Computed values

| Formula | Symmetry | System | Theory | Remark | Result | observed |
|---|---|---|---|---|---|---|
| Sr₄V₃O₁₀ | #71 | - | r2SCAN+U | - | volume per atom 12.2 A^3/atom | - |
| Mg₂Al₂S₅ | #164 | substitutional silicon on the aluminum site, in the growth that favours it most | r2SCAN+rVV10 with HSE06 band edges | - | E_form at the VBM (q = +1) -0.23 eV; E_form at the VBM (q = 0) 1.77 eV; E_form at the VBM (q = -1) 3.39 eV | - |
| BaZnCo2F8 | P-1 | - | r2SCAN+U | - | electron density-of-states effective mass 0.89 m_e; conduction-band effective DOS at 300 K 2.1e+19 cm^-3; energy distance to the next-lowest conduction band with the same spin orientation 0.28 eV; DOS effective mass m*_DOS (holes) 25 m_e; effective DOS N_v (T = 300 K) 3.2e+21 cm^-3; E(VB) − E(VB−1) in the spin channel of the valence-band maximum 0.07 eV | - |
| HfO₂ | #29 | interstitial vanadium diffusion, polar orthorhombic, charge state +2, unpaired electrons: 3 | r2SCAN | r2SCAN's barrier changed by +0.32 eV from the smaller supercell to the larger, so it may not be converged in the cell's size | E_mig along [0 0 1] 2.95 eV | - |
| K3AgMg2Cl9 | C2/m | - | r2SCAN+rVV10 | - | electron density-of-states effective mass 1.2 m_e; conduction-band effective DOS at 300 K 3.5e+19 cm^-3; energy distance to the next-lowest conduction band with the same spin orientation 0.17 eV; effective hole mass 2.2 m_e; DOS effective mass m*_DOS (holes) 4.1 m_e; effective DOS N_v (T = 300 K) 2.1e+20 cm^-3 | - |
| YZr₂N₃ | #139 | - | SevenNet-0 (machine-learned potential) | - | volume per atom 13.1 A^3/atom | - |
| Ti₂Zn₃In₃ | #47 | - | r2SCAN | metallic, and in good metals electrons carry most of the heat | Pugh's ratio B/G 1.65; longitudinal speed of sound 4.87 km s⁻¹; speed of sound (transverse waves) 2.82 km s⁻¹; mean sound speed 3.13 km s⁻¹; θ_D 359 K; κ_L,min 0.87 W/mK | - |
| Ca12Bi4N3Se | Im-3m | - | r2SCAN+rVV10 | - | elastic stiffness constant C11 110 GPa; elastic stiffness constant C12 23.0 GPa; elastic stiffness constant C44 36.4 GPa | - |
| ZrNb₁₄W | #65 | - | r2SCAN | - | volume per atom 18.1 A^3/atom | - |
| tetragonal SrTiO₃ | #140 | titanium on the strontium site | r2SCAN with HSE06 band edges | further charges may be stable; By its imaginary polar vibration the perfect crystal would distort at 0 K, and these numbers are for the undistorted form | (+1/+2) double donor level above the valence band 2.74 eV | - |
| FeB | #187 | - | LDA | without LO-TO splitting | ω_max(Γ) 660 cm^-1 | - |
| Sc₂Se₃ | #166 | - | r2SCAN+rVV10 | - | vibrational free energy F_vib at T = 50 K 31 meV atom⁻¹; vibrational free energy F_vib at T = 100 K 27 meV atom⁻¹; vibrational free energy F_vib at T = 200 K 8 meV atom⁻¹; vibrational free energy F_vib at T = 298 K -23 meV atom⁻¹; vibrational free energy F_vib at T = 600 K -157 meV atom⁻¹; vibrational free energy F_vib at T = 1000 K -396 meV atom⁻¹ | - |
| NbSi₂ | #68 | - | PBEsol | - | volume per atom 14.4 A^3/atom | NbSi2 (P6222): volume 14.60 Å³/atom (diffraction) |
| Ti₅Se₆Te₄ | #164 | - | HSE06 | - | calculated energy band gap 0.00 eV | - |
| C2H3N5O2 | P212121 | - | HSE06 | - | calculated energy band gap 5.00 eV | - |
| Nb3WSe8 | - | neutral W-on-Nb antisite (site 3 of 3) in a sheet, 36-atom cell | r2SCAN | - | work function 5.61 eV | - |
| HfPtSi | #62 | n-type carriers | r2SCAN + spin-orbit coupling | The undoped crystal's own electrons and holes change the coefficient by 10 μV/K or more up to 10²⁰ per cm³ at 300 K, up to 10²⁰ at 600 K and up to 10²¹ at 900 K, and the second set's often at heavier doping and lower temperature too. Those values hang on the overlap, and on giving electrons and holes the same relaxation time. HSE06 gives these bands no gap | (S²σ/τ)_max at T = 300 K 4.3 ×10¹⁰ W/(m K² s); (S²σ/τ)_max at T = 600 K 15 ×10¹⁰ W/(m K² s); (S²σ/τ)_max at T = 900 K 25 ×10¹⁰ W/(m K² s) | - |
| AgBiOSe | P4/nmm | - | r2SCAN+D3(BJ) | - | volume per atom 18.7 A^3/atom | - |
| CuMg3O4 | I41/acd | - | HSE06 | - | ν (strongest IR line, HSE06) 374 cm^-1; maximum IR mode intensity calculated with HSE06 2200 km/mol per formula unit; HSE06 total integrated infrared absorption intensity per unit volume 64.34 km/mol per Å³; fraction of the total IR intensity in the strongest line (HSE06) 46 %; frequency of the highest optical mode at Γ calculated with the HSE06 hybrid functional, neglecting LO–TO splitting 627 cm^-1 | - |
| zinkosite (ZnSO₄) | - | (100)-oriented surface, O-terminated, with S and 3 O beneath, from the bulk band edges | r2SCAN | - | surface electron affinity (EA) 5.13 eV | - |
| popovite (Cu₅O₂(AsO₄)₂) | - | at 300 K | r2SCAN | - | phonon thermal conductivity (κ_ph) 2.4 W/mK; κ_lat without phonon-isotope scattering 2.4 W/mK; phonon thermal conductivity for a grain size of 100 nm 2.0 W/mK; lattice contribution to the thermal diffusivity 0.87 mm²/s; volumetric specific heat at constant volume 2.73 MJ/(m³ K); heat-capacity-weighted anharmonic phonon linewidth as a percentage of frequency 4.3 | - |
| KTaH₂Cl₈ | #2 | - | r2SCAN+rVV10 | - | m_h* at 23° from [1−10] 4.2 m_e; m_h* at 12° from [110] 8.9 m_e; m* of holes at 19° from the normal to (001) 39 m_e | - |
| Ca6As3P | P21/c | - | r2SCAN+rVV10 | - | elastic stiffness constant C44 17.9 GPa; elastic stiffness constant C55 4.9 GPa; elastic stiffness constant C66 24.4 GPa; elastic stiffness constant C15 -1.9 GPa; elastic stiffness constant C25 -3.7 GPa; elastic stiffness constant C35 0.5 GPa | - |
| Ba₂TaVS₆ | #12 | - | r2SCAN shifted to the HSE06 gap | - | zero-frequency electronic refractive index 2.97; high-frequency dielectric constant 8.82; refractive index at 589 nm 3.30; long-wavelength birefringence 0.230; optical birefringence at 589 nm 0.388; direct absorption edge (α = 1 μm⁻¹) 1.53 eV | - |
| Mg₃GaN₃ | #123 | - | r2SCAN | - | density of states within about 0.2 eV of the Fermi energy 0.263 states/eV per atom | - |
| thortveitite-type In2Ge2O7 | C2/m | Ge and In on each other's sites, charge: 0 | r2SCAN | - | energy cost of swapping two nearby atoms 2.34 eV | - |
| SbI5Cl6 | P-1 | - | r2SCAN+rVV10 | - | occupation n_5s per Sb atom 1.3; centre of gravity of the occupied Sb 5s states with respect to the top of the valence band -11.19 eV; occupation n_5p per Sb atom 2.2; occupation n_5p per I atom 4.9; centre of gravity of the occupied I 5p states with respect to the top of the valence band -1.96 eV; occupation n_3p per Cl atom 5.4 | - |
| Bi₂TaVO₈ | #13 | 2 + 2 superlattice | LDA | - | calculated energy band gap 2.61 eV | - |
| Cd₂SeS | #115 | - | r2SCAN + spin-orbit coupling | - | σ/τ at zero doping and T = 900 K 0.0036 ×10¹⁸ per Ω m s | - |
| amorphous Ta51Al31Zr18 oxide | - | - | r2SCAN+rVV10 | a learned potential made the glass | specific heat capacity in the harmonic approximation at 100 K 0.144 J/g·K; specific heat capacity in the harmonic approximation at 150 K 0.221 J/g·K; specific heat capacity in the harmonic approximation at 200 K 0.282 J/g·K; specific heat capacity in the harmonic approximation at 250 K 0.330 J/g·K; specific heat capacity in the harmonic approximation at 300 K 0.367 J/g·K; specific heat capacity in the harmonic approximation at 400 K 0.416 J/g·K | - |
| Y₅Si₂Sb | #140 | - | r2SCAN | - | occupation n_4d per Y atom 2.1; occupied Y 4d band center relative to the Fermi level -1.85 eV; occupation n_3p per Si atom 3.1; occupied Si 3p band center relative to the Fermi level -2.24 eV; occupation n_5s per Sb atom 1.5; occupied Sb 5s band center relative to the Fermi level -9.92 eV | - |
| SiO₂ | #14 | - | r2SCAN | - | wavenumber of the lowest-lying optical phonon at the Brillouin zone centre (negative if imaginary) 27.02 cm^-1; mean high-frequency relative permittivity 2.200; directionally averaged long-wavelength refractive index 1.483 | SiO2 (amorphous): refractive index 1.46 (infrared); SiO2 (phase not stated): electronic permittivity 2.3 (square of refractive index) |